CrCu$_3$Se$_4$ in P$\bar{4}$3m, #215 by r2SCAN → fractional change in magnetic moment per fractional change in volume 0.39, B 37.1 GPa
BaMgP2O7 in P21/c, at 300 K by r2SCAN → frequency at 50% cumulative lattice thermal conductivity for 100 nm grains 52 1/cm
Sr2PdPt3Al4 in P-4m2 by r2SCAN → Pd 4d electron count per atom (filled states) 9.4, palladium 4d band centre (filled states only, Fermi level at zero) -3.64 eV, Pt 5d electron count per atom (filled states) 9.2, platinum 5d band centre (filled states only, Fermi level at zero) -3.77 eV, Al 3p electron count per atom (filled states) 2.2, aluminum 3p band centre (filled states only, Fermi level at zero) -3.22 eV
P$_4$Sr$_5$ in Cmce, #64 by r2SCAN+rVV10 → u$_{rms}$(Sr) along a at 298 K 0.097 Å, Sr rms displacement from equilibrium along b, ⟨u_b²⟩^(1/2), at 298 K 0.107 Å, u$_{rms}$,∥c(Sr, 298 K) 0.102 Å, u$_{rms}$(P) along a at 298 K 0.098 Å, P rms displacement from equilibrium along b, ⟨u_b²⟩^(1/2), at 298 K 0.099 Å, u$_{rms}$,∥c(P, 298 K) 0.101 Å
ScTiNi in Pnma by r2SCAN → Sc 3d projected DOS at the Fermi level (states/eV per Sc atom) 0.62, Ti 3d projected DOS at the Fermi level (states/eV per Ti atom) 0.71, Ni 3d projected DOS at the Fermi level (states/eV per Ni atom) 0.23
Tl2MnBrCl5 in I4mm by LDA → average electron effective mass 0.59 m₀
Pb$_5$S$_2$Se$_2$Te in C2/m, #12 by PBEsol → volume 28.2 Å^3/atom
O$_6$OsRhYb$_2$ in C2/m, #12 by r2SCAN → minimum osmium–oxygen bond distance d$_{min}$ 1.98 Å, minimum rhodium–oxygen bond distance d$_{min}$ 2.04 Å, minimum ytterbium–oxygen bond distance d$_{min}$ 2.23 Å
Fe2AlB2 in Cmmm by PBEsol → net spin moment 0.47 μB per atom [experiment: net moment = 0.48 μB/atom (at 2 K, by magnetometry, on a single crystal)]
Ga$_3$Th$_2$Zn in Fmmm, #69 by PBEsol → modulus of rigidity 70 GPa, E-modulus 171 GPa
ScNbO4 in C2/m by r2SCAN → Δa/a$_0$ in percent at a ΔV/V$_0$ of 1% 0.36, axial strain ε$_b$ (%) at a volume strain of 1% 0.27, % change in c per 1% change in cell volume 0.39
Mn$_3$Ni$_3$O$_{16}$Te$_2$ in Cm, #8 by r2SCAN+U → average electron effective mass 2.70 m₀
Ca$_4$In$_2$N in I4$_1$/amd, #141 by r2SCAN + SOC (remark: The undoped crystal's own electrons and holes change the coefficient by 10 μV/K or more up to 10²⁰ per cm³ at 300 K, up to 10²¹ at 600 K and up to 10²¹ at 900 K, and the second set's often at heavier doping and lower temperature too. Those values hang on the overlap, and on giving electrons and holes the same relaxation time. r2SCAN can close a real gap. HSE06 gives these bands no gap) → undoped electrical conductivity over relaxation time along the a axis at 300 K 170 ×10¹⁸ per Ω m s, undoped electrical conductivity over relaxation time along the a axis at 600 K 180 ×10¹⁸ per Ω m s, undoped electrical conductivity over relaxation time along the a axis at 900 K 180 ×10¹⁸ per Ω m s, undoped electrical conductivity over relaxation time along the c axis at 300 K 41 ×10¹⁸ per Ω m s, undoped electrical conductivity over relaxation time along the c axis at 600 K 39 ×10¹⁸ per Ω m s, undoped electrical conductivity over relaxation time along the c axis at 900 K 38 ×10¹⁸ per Ω m s
AuGaZr$_6$ in Pm$\bar{3}$, #200 by HSE06 → density of states within about 0.2 eV of the Fermi energy 0.798 states/eV per atom
AgGa$_5$S$_4$Se$_4$ in P$\bar{4}$2m, #111, at a temperature of 300 K by r2SCAN → κ$_{lat}$ (a axis) 3.8 W/m·K, κ$_L$ along b 3.8 W/m·K, κ$_L$ along c 1.0 W/m·K
C$_{14}$H$_{12}$O$_2$ in P$\bar{1}$, #2 by r2SCAN+rVV10 → C 2p electron count per atom (filled states) 2.8, band center ε_2p − E$_{VBM}$ of occupied C states -4.32 eV, H 1s electron count per atom (filled states) 0.7, band center ε_1s − E$_{VBM}$ of occupied H states -5.13 eV, O 2p electron count per atom (filled states) 4.4, band center ε_2p − E$_{VBM}$ of occupied O states -3.93 eV
2H-CuO$_2$Sc in P6$_3$/mmc, #194, interstitial H (H$_\text{i}$) by r2SCAN with HSE06 band edges → unpaired electron count at charge +1 0.00, unpaired electron count at charge 0 1, unpaired electron count at charge -1 0.00
MnNbS4 in P2/m by r2SCAN+D3(BJ) → 589 nm reflectivity 39.76 %, index of refraction at 589 nm 3.193, k at 589 nm 1.902, index of refraction at 193 nm 1.602, k at 193 nm 1.827
ε-Cu$_3$Sn in Pmmn, #59 by r2SCAN → principal EFG component V$_{zz}$ at the Sn site -1.64 ×10²¹ V/m², quadrupole asymmetry parameter for tin 0.30
KMnPaO₅ in C2/c by r2SCAN+U → principal EFG component V$_{zz}$ at the K site -3.41 ×10²¹ V/m², quadrupole asymmetry parameter for potassium 1, K quadrupolar coupling magnitude 4.98 MHz, highest nuclear quadrupole resonance frequency of potassium 2.87 MHz, principal EFG component V$_{zz}$ at the Mn site 1.69 ×10²¹ V/m², quadrupole asymmetry parameter for manganese 0.55
TiO$_2$ (110) (P4$_2$/mnm)/InGaSb$_2$ (100) (P$\bar{4}$m2) [zincblende (110)] interface by r2SCAN+rVV10 → work per unit area to separate the interface into two free surfaces 0.72 J/m^2, shortest film–substrate distance 2.25 Å, potential step due to the interface dipole 0.46 eV
Hf$_{0.75}$Ti$_{0.16}$Sr$_{0.09}$O$_{1.91}$ glass by r2SCAN+rVV10 (remark: a learned potential made the glass) → minimum thermal conductivity at 300 K (Cahill-Pohl model) 0.90 W/m·K, high-temperature minimum thermal conductivity (Cahill model) 1.0 W/m·K, longitudinal sound velocity 4.74 km s⁻¹, shear-wave velocity V$_S$ 2.47 km s⁻¹
HfNW in P4/nmm, #129 by HSE06 → wavenumber of the lowest-lying optical phonon at the Brillouin zone centre (negative if imaginary) 111.8 1/cm
Na$_2$O$_6$SiTe in R3, #146 by r2SCAN → in-plane (ab) hole effective mass 11 m₀, c-axis hole mass m$_h$,c 40 m₀